Simulation summary

With DFT-r2SCAN, we obtain for hexagonal MgHf2Zr6 in P-6m2 a volume of 23.3 Å³ per atom.
With DFT-PBEsol, we obtain for monoclinic ZnHgWO4 in Cc a volume of 14.7 Å³ per atom.
With PET-OMat-S (machine-learned potential), we obtain for monoclinic Li2BaI4 in C2/m a volume of 43.9 Å³ per atom.
With r²SCAN0, we obtain for triclinic K2Mn(SO4)2·2H2O in P-1 a volume of 11.7 Å³ per atom. Experiment gives it a volume of 11.94 Å³/atom (diffraction).
Calculations on monoclinic TiPoO4 in P21 with r²SCANh yield a volume of 12.0 Å³ per atom.
With DFT-r2SCAN, we obtain for tetragonal Pt2CoGa in I4/mmm a volume of 13.9 Å³ per atom.
With DFT-r2SCAN, we obtain for Ti8MnAl2 in Immm a volume of 16.4 Å³ per atom.
With DFT-r2SCAN, we obtain for orthorhombic Sc4As3Se in Cmmm a volume of 20.5 Å³ per atom.
With r²SCAN+D3(BJ), we obtain for Al2S2ClBr in Cm a volume of 25.0 Å³ per atom.
With DFT-PBEsol, we obtain for monoclinic RhNiSi3Ge in P2/m a volume of 14.5 Å³ per atom.
Calculations on LaMg4Ir in Pmma with DFT-r2SCAN yield a volume of 23.4 Å³ per atom.
With DFT-r2SCAN, we obtain for Hf6Zr3O in Cmc21 a volume of 20.7 Å³ per atom.